Formula & Symmetry & System & lab value & Functional & Remark & Result \\
\hline
ScZr$_2$Ti$_2$ & P4/mbm, No. 127 & - & - & r2SCAN meta-GGA & - & unscreened Drude plasma frequency ħω_p 3.54 eV; minimum unscreened plasma energy over polarizations 2.55 eV; energy of the lowest plasmon mode 8.89 eV; localised surface plasmon Q factor (−ε$_1$/ε$_2$) for 633 nm light 0.08; α$_s$ (opaque sample) 40 %; luminous transmittance of a 10 nm thick film 18 % \\
modderite (CoAs) & - & - & density = 8.22 g/cm³ (orthorhombic, 298 K), a = 5.282, b = 3.488, c = 5.865 Å (powder X-ray diffraction, on the paper's own axes) & r2SCAN meta-GGA & - & density 8.481 g cm⁻³; average nearest-neighbor distance 2.282 angstrom; length of lattice vector a 5.269 angstrom; unit-cell parameter b 3.441 angstrom; cell length c 5.782 angstrom; average distance from Co to its 10 nearest neighbors 2.549 angstrom \\
SiS$_2$ & P2$_1$/c, No. 14 & titanium-on-silicon substitution (TiSi) & - & r2SCAN+rVV10 with HSE06 band edges & - & (+/0) donor level above the valence band 0.11 eV; (+/0) donor level below the conduction band 3.97 eV; (0/-) acceptor level above the valence band 3.02 eV; (0/-) acceptor level below the conduction band 1.07 eV \\
HfRh3B & Pm-3m & (110) surface, ending in half a plane of Rh over HfRhB & - & r2SCAN meta-GGA & - & azimuthally averaged tensile surface stress 1.4 N/m \\
Ba2IrGa6 & P-3m1 & - & - & r2SCAN meta-GGA & - & formation energy from the elements -0.46 eV atom⁻¹ \\
RbIBr & Cm, No. 8 & - & - & GGA-PBEsol & doubtful & hole effective mass (harmonic mean over directions) 0.293 m0 \\
Y$_4$GeAsS$_2$ & P2/m, No. 10 & - & - & r2SCAN meta-GGA & - & nearest-neighbour bond length d(Y–Ge) 2.83 angstrom; nearest-neighbour bond length d(Y–As) 2.85 angstrom; nearest-neighbour bond length d(Y–S) 2.86 angstrom \\
Ni$_2$CoPdTe$_6$ & R3, No. 146 & - & - & r2SCAN meta-GGA & - & DOS at the Fermi level 0.55 per eV per atom \\
BaCu$_5$In$_2$ & Immm, No. 71 & - & - & r2SCAN meta-GGA & - & In quadrupolar coupling magnitude 267 MHz; highest In NQR frequency 44.4 MHz \\
RbK2Mg3H9 & R-3m, #166 & - & - & r2SCAN meta-GGA & - & average net Bader charge per Rb atom 0.78 e; average net Bader charge per K atom 0.82 e; average net Bader charge per Mg atom 1.65 e; average net Bader charge per H atom -0.82 e \\
MgPdZn11 & C2/m & - & - & r2SCAN meta-GGA & - & Pd quadrupolar coupling magnitude 49.7 MHz; highest Pd NQR frequency 14.6 MHz \\
ZrTi$_3$As$_2$ & I4mm, No. 107 & - & - & r2SCAN meta-GGA & - & reflectance at 450 nm 46 %; reflectance at 550 nm 50 %; reflectance at 633 nm 55 %; reflectance at 650 nm 55 % \\
Hf$_3$PtTe$_8$ & P-3m1, No. 164 & - & - & rev-vdW-DF2 & - & average volume per atom 28.9 A^3/atom \\
CaZrSe$_3$ & Pnma, No. 62 & - & - & r2SCAN+rVV10 & - & electron m* (∥ b) 0.28 m0; m$_e$*[100] 0.87 m0; conduction-band effective mass along c 1.4 m0 \\
SrBr2·6H2O & P321 & - & - & GW (G₀W₀@r2SCAN) & - & calculated smallest valence-to-conduction band separation at the same k-point 7.30 eV; quasiparticle renormalization factor Z at the VBM 0.82; Z factor at the conduction band edge 0.87; calculated band gap with SOC 7.26 eV; calculated SOC-corrected minimum direct gap 7.26 eV \\
Zn$_5$TeSe$_4$ & I-4m2, No. 119 & - & - & DD-RSH-CAM with spin-orbit coupling & - & calculated bandgap difference (lowest direct − fundamental, DD-RSH-CAM) 0.00 eV \\
Cu2TeSeS2 & Cmc21, #36 & - & - & r2SCAN meta-GGA & - & energy above the hull (EAH) 77 meV per atom; cohesive energy (E$_{coh}$) 3.21 eV atom⁻¹; density 4.98 g cm⁻³; E$_{form}$ (SOC) -0.120 eV atom⁻¹ \\
amorphous O$_{0.6667}$Ti$_{0.3333}$ & - & thallium-on-titanium substitution (TlTi) & - & HSE06 hybrid DFT & this method missed its lab check; a learned potential made the glass & σ[ε$_{vert}$(0→-1) − E$_{VBM}$] over sites 0.12 eV; σ[ε$_{vert}$(-2→-1) − E$_{VBM}$] over sites 0.55 eV; σ[ε$_{vert}$(-2→-3) − E$_{VBM}$] over sites 0.42 eV; σ[ε$_{vert}$(-3→-2) − E$_{VBM}$] over sites 0.61 eV \\
Ag$_2$PO$_3$F & C2/c, No. 15 & vacant silver site (VAg), 4a (0, 0, 0) & - & HSE06 hybrid DFT & further charges may be stable & (0/-) acceptor level above the valence band 0.63 eV; (0/-) acceptor level below the conduction band 2.04 eV \\
La$_2$Pd$_5$Ga & I4mm, No. 107 & - & - & r2SCAN meta-GGA & - & absorption cross section per particle volume (C$_{abs}$/V) for a small sphere immersed in water, 400 to 700 nm 18 μm²/μm³; absorption cross section per particle volume (C$_{abs}$/V) for a small sphere immersed in water, 700 to 1350 nm 5.7 μm²/μm³ \\
VSe$_2$O$_6$ & P4cc, No. 103 & - & - & r2SCAN+U & - & energy separation between the spin-up and spin-down valence band maxima 0.07 eV; energy of the other spin channel's band edge above the conduction band minimum 0.35 eV \\
CaLaNiFeO$_6$ & Pc, No. 7 & - & - & r2SCAN+U & - & EFG tensor eigenvalue V$_{zz}$ for Fe -0.26 ×10²¹ V/m²; EFG asymmetry parameter η at the Fe site 0.56 \\
ScZr & Pnma & - & - & r2SCAN meta-GGA & - & C$_{11}$ 134 GPa; C$_{12}$ 46.4 GPa; C$_{13}$ 45.3 GPa; C$_{22}$ 135 GPa; C$_{23}$ 46.1 GPa; C$_{33}$ 135 GPa \\
Mg3AgAl3Ge2 & P-62m & - & - & r2SCAN meta-GGA & metallic, and in good metals electrons carry most of the heat & electronic thermal conductivity from the Wiedemann–Franz law at 300 K 31 W/m-K; B/G ratio 1.90; P-wave velocity V$_P$ 5.53 km/s; S-wave velocity V$_S$ 3.08 km/s; v$_m$ 3.43 km/s; Debye temperature 388 K; lower limit of lattice thermal conductivity 0.94 W/m-K \\
Zn$_4$V$_2$O$_9$ & P2$_1$, No. 4 & native zinc interstitial (Zn$_\text{i}$), in the growth regime where the defect forms most readily & - & r2SCAN with HSE06 band edges & - & E$_f$(q = +2, E$_F$ = E$_{VBM}$) -3.25 eV; E$_f$(q = 0, E$_F$ = E$_{VBM}$) 2.56 eV \\
hexagonal SrAgP(0001)/tetragonal CaMoO$_4$(112) interface & - & - & - & r2SCAN+rVV10 & - & work of separation 0.85 J m⁻²; minimum distance across the interface d$_{min}$ 2.35 angstrom; interface dipole Δ -2.16 eV \\
CaCm(PO4)2 & P-1 & - & - & r2SCAN meta-GGA & - & E$_{form}$ (SOC) -2.880 eV atom⁻¹; Fermi-level density of states g(E$_F$) in the presence of SOC 0.41 per eV per atom \\
LiCu$_2$Si & Fm-3m, No. 225 & - & - & GGA-PBEsol & - & minimum eigenvalue of the electron-phonon resistivity tensor ρ$_e$-ph at 300 K 5.23 uOhm cm; ratio of the largest to the smallest principal resistivity 1.00; ρ$_{ph}$(77 K) from Ziman's resistivity formula 0.74 uOhm cm; relative temperature coefficient of the electron-phonon resistivity, d(ln ρ)/dT, at 300 K 0.381 % per K; Drude relaxation time at 300 K 15.8 fs; plasma frequency (PBEsol) 7.70 eV \\
Ta$_3$Te$_2$Se$_4$ & P-6m2, No. 187 & - & - & HSE06 hybrid DFT & - & magnitude of the largest Ta magnetic moment within atomic spheres 0.45 Bohr magnetons \\
Pd$_5$ZnSe & P4/mmm, No. 123 & - & - & r2SCAN meta-GGA & - & unscreened Drude plasma frequency ħω_p 2.97 eV; minimum unscreened plasma energy over polarizations 2.60 eV; localised surface plasmon Q factor (−ε$_1$/ε$_2$) for 633 nm light 0.44; α$_s$ (opaque sample) 35 %; luminous transmittance of a 10 nm thick film 21 %; width of the photon-energy range with hyperbolic dispersion 0.00 eV \\
MgMnInS4 & Imma & - & - & r2SCAN meta-GGA & - & nearest-neighbour bond length d(Mn–S) 2.42 angstrom; nearest-neighbour bond length d(Mg–S) 2.45 angstrom; nearest-neighbour bond length d(In–S) 2.60 angstrom \\
Hf$_3$N$_4$ & C2/m, No. 12 & native nitrogen interstitial (N$_\text{i}$) & - & r2SCAN with HSE06 band edges & further charges may be stable & (0/-) acceptor level above the valence band 1.82 eV \\